| Formula | Symmetry | System | experimental value | Method | Remark | Result |
|---|---|---|---|---|---|---|
| NiRh2LaB | P4/mmm | - | - | vdW-DF3-opt2 | - | mean density of states in a window of roughly ±0.4 eV centred on E_F 0.245 states/eV per atom |
| Al2Zn9Sr3 | Immm | - | - | r2SCAN | - | Im ε_inter at ħω = 0.5 eV 87; Im ε_inter at ħω = 0.75 eV 75; Im ε_inter at ħω = 1 eV 55; Im ε_inter at ħω = 1.25 eV 35; Im ε_inter at ħω = 1.5 eV 30; Im ε_inter at ħω = 2 eV 21 |
| Au6ZrSc | Pmm2 | - | - | r2SCAN | - | modulus of elasticity in shear 45.9 GPa; Young's modulus E 125 GPa; Poisson's ratio 0.36; crystal density 15.1 g/cm3; B 146 GPa; Ranganathan–Ostoja-Starzewski anisotropy index 0.43 |
| BiBO3 | P21/c | Cl on O's site, site 4e at 0.17 0.62 0.47, in the growth that favours it most | - | r²SCAN with HSE06 band edges | further charges may be stable | formation energy (E_F = E_g/2) 2.94 eV |
| SrSbF5 | Pbcm | electrons | - | HSE06 + spin-orbit coupling | - | maximum S²σ/τ at 300 K for abs(S) ≥ 100 μV/K 8.8 ×10¹⁰ W/(m K² s) |
| Hf(CN2)2 | Pbcn | electrons | - | HSE06 + spin-orbit coupling | - | maximum S²σ/τ at 300 K for abs(S) ≥ 100 μV/K 5.4 ×10¹⁰ W/(m K² s) |
| Ba5Hf4S13 | I4/mmm | electrons | - | HSE06 + spin-orbit coupling | - | S (300 K, doping 1e+18 cm⁻³) -415 μV K⁻¹; S (300 K, doping 1e+19 cm⁻³) -218 μV K⁻¹; S (300 K, doping 1e+20 cm⁻³) -56 μV K⁻¹ |
| FrNpF6 | P-1 | - | - | r²SCAN+U | - | spontaneous magnetization 0.14 T |
| GaAl3N3As | P3m1 | -2.4% biaxial strain in the (0001) plane | - | HSE06 | - | atomic volume 12.6 Å^3/atom |
| stannite-type copper cadmium tin selenide | - | Sb incorporated on the Sn sublattice (Sb_{Sn}), optimal growth conditions for forming the defect | - | r²SCAN with HSE06 band edges | - | formation energy (E_F = E_g/2) 0.55 eV |
| Au2LaCa3 | Pmc21 | - | - | r2SCAN | - | Im ε_inter at ħω = 3 eV 3.5; Im ε_inter at ħω = 5 eV 4.8 |
| Hf2CaN3 | Fddd | (103) slab | - | r2SCAN | - | work function Φ 1.69 eV |
| AuRhMg4La2 | Amm2 | - | - | r2SCAN | - | Im ε_inter at ħω = 3 eV 9.4; Im ε_inter at ħω = 5 eV 4.7 |
| Ca10Si6F | I-42m | - | - | r2SCAN | - | plasma frequency ω_p 0.85 eV; rms Fermi velocity ⟨v_F²⟩^(1/2) 1.09 ×10⁵ m/s; product of electrical resistivity ρ and carrier mean free path λ 83.2 ×10⁻¹⁶ Ω m²; minimum unscreened plasma frequency 0.82 eV; maximum plasma frequency 0.87 eV; figure of merit ρλ along the optimal transport axis 80.3 ×10⁻¹⁶ Ω m² |
| SnTeO4 | P21/c | - | - | r²SCAN+rVV10 | - | calculated VBM–CBM gap 1.83 eV |
| Sn3Ge5 | Pmm2 | - | - | LDA | - | softest optical mode frequency at q = 0 (negative if unstable) 48.50 cm⁻¹ |
| AlTiCu2 | P63/mmc | - | - | r2SCAN | - | ⟨V_Bader⟩(Cu) 17.9 Å³; ⟨V_Bader⟩(Ti) 10.8 Å³; ⟨V_Bader⟩(Al) 8.9 Å³ |
| W2Nb2Ta | Cmcm | - | - | r2SCAN | - | PDOS(E_F) of tantalum 5d orbitals per eV per atom of Ta 0.69; PDOS(E_F) of niobium 4d orbitals per eV per atom of Nb 0.74; PDOS(E_F) of tungsten 5d orbitals per eV per atom of W 0.77 |
| C4H10N4Si | P21 | - | - | HSE06 | - | calculated VBM–CBM gap 6.83 eV |
| NiIr2Ge | Fmmm | - | - | r2SCAN | - | number of 5d electrons per iridium atom in filled states 8.0; occupied Ir 5d band center relative to the Fermi level -3.21 eV; number of 3d electrons per nickel atom in filled states 8.8; occupied Ni 3d band center relative to the Fermi level -2.08 eV; number of 4s electrons per germanium atom in filled states 1.4; occupied Ge 4s band center relative to the Fermi level -10.04 eV |
| amorphous SiO2/largely crystalline HfO2 with an oxide layer of 50% Mo and 50% Ta | - | - | - | r2SCAN | a learned potential made the glass | thickness increment Δt 3.943 Å |
| LaTlGeSe4 | Pbca | Tl-site vacancy (V_{Tl}), optimal growth conditions for forming the defect | - | r²SCAN+rVV10 with HSE06 band edges | further charges may be stable | formation energy (E_F = E_g/2) -0.03 eV |
| Ni12Ca2As7 | P-6 | - | - | r2SCAN | - | PDOS(E_F) of calcium 3d orbitals per eV per atom of Ca 0.39; PDOS(E_F) of nickel 3d orbitals per eV per atom of Ni 0.83; PDOS(E_F) of arsenic 4s orbitals per eV per atom of As 0.030; PDOS(E_F) of arsenic 4p orbitals per eV per atom of As 0.47 |
| wurtz-stannite CdAg2SiS4 | - | - | - | r2SCAN | - | magnetization M 0.00 Bohr magnetons per atom |
| PtAg2CuIn2 | P3m1 | - | - | revTPSS | - | mean density of states in a window of roughly ±0.2 eV centred on E_F 0.256 states/eV per atom |
| ZnSrBaF6 | P-31c | - | - | r2SCAN | - | ΔE_hull 111 meV per atom; atomisation energy per atom 4.75 eV/atom; crystal density 4.16 g/cm3 |
| Li4AlRh3O8 | R-3m | - | - | r2SCAN | - | ⟨V_Bader⟩(Li) 3.0 Å³; ⟨V_Bader⟩(Al) 3.2 Å³; ⟨V_Bader⟩(Rh) 11.6 Å³; ⟨V_Bader⟩(O) 11.9 Å³ |
| γ-nickel orthosilicate | - | +1% biaxial strain parallel to (001) | unstrained Ni2SiO4 (Fd-3m): volume 9.30 Å³/atom (293 K, diffraction) | r2SCAN | - | atomic volume 9.4 Å^3/atom |
| OsBr4 | Cmmm | Sb substituting for Os, 1 in 6 | - | LDA | doubtful: it includes the strain energy of another functional's geometry | substitution energy -1.77 eV |
| tetragonal Ti5Te4(110) grown on trigonal Ge2Sb2Te5(0001) | - | - | - | r²SCAN+rVV10 | this method failed a lab check: work of separation | work of separation (WoS) 0.44 J m⁻² |
| Si2NCl5 | P21/c | - | - | r²SCAN+rVV10 | - | valence-band separation E_v1 − E_v2 0.00 eV |
| MnS2 | Fd-3m | - | - | r2SCAN | - | volume-normalized absorption cross section of a small nanosphere in water (400–700 nm) 15 μm²/μm³; volume-normalized absorption cross section of a small nanosphere in water (700–1350 nm) 2.6 μm²/μm³ |